Computed values

We ran r²SCAN+rVV10 on SrBiSe3 [C2/m] and found that its mean atoms-in-molecules (AIM) charge on Sr is 1.55 e, its mean atoms-in-molecules (AIM) charge on Bi is 1.12 e and its mean atoms-in-molecules (AIM) charge on Se is -0.89 e.
We ran DFT-r2SCAN on orthorhombic Au4Sn5Bi [Immm, no. 71] and found that its ΔEf is -0.01 eV/atom.
We ran DFT-r2SCAN on PdGa5 [I4/mcm] and found that its unscreened plasma energy ħω_pl is 5.1 eV, its rms electron speed at EF is 0.93 ×10⁶ m/s, its Fermi-level density of states g(EF) summed over spin is 0.20 per eV per atom, its electron–phonon coupling constant λ is 0.50, its transport e-ph coupling strength (λtr) is 0.49 and its phonon energy at which the cumulative transport electron-phonon coupling reaches half its total is 10 meV. When it is measured, the electron–phonon coupling constant is 0.49 (single crystal, by McMillan's formula, inverted McMillan formula).
When tetragonal cadmium selenide (CdSe) [P4_2/mnm, no. 136] is calculated with GAM, the mean atomic volume is 33.0 Å³ per atom. Experiment gives CdSe (P63mc) a volume of 28.05 Å³/atom (diffraction).
When SnS (100)/Si (110), fit 3 is calculated with r²SCAN+rVV10, the W_sep is 1.02 J/m^2, the shortest interatomic distance across the interface is 2.17 Å and the interface dipole is -0.914 eV.
We ran r²SCAN + spin-orbit coupling on Cr2FeAl [F-43m] and found that its local orbital moment on Fe for spin quantisation along the a axis is 0.040 μB and its local orbital moment on Al for spin quantisation along the a axis is -0.003 μB.
When triclinic C14H20CoN10O8 [P-1, no. 2] is calculated with r²SCAN+rVV10, the K/G is 3.65, the longitudinal wave speed cL is 4.55 km/s, the shear wave velocity is 2.04 km/s, the vm is 2.30 km/s, the θ_Debye is 332 K and the κph,min is 1.1 W/(m·K).
When rhombohedral Ti3MoB4 [R-3m, no. 166] is calculated with PET-OMat-S (machine-learned potential), the Voigt–Reuss–Hill shear modulus is 88.91 GPa, the polycrystalline Young's modulus (Hill) is 230.9 GPa, the elastic constant C11 is 313.9 GPa, the elastic constant C12 is 108.9 GPa, the elastic constant C13 is 151.8 GPa and the elastic constant C33 is 265.9 GPa.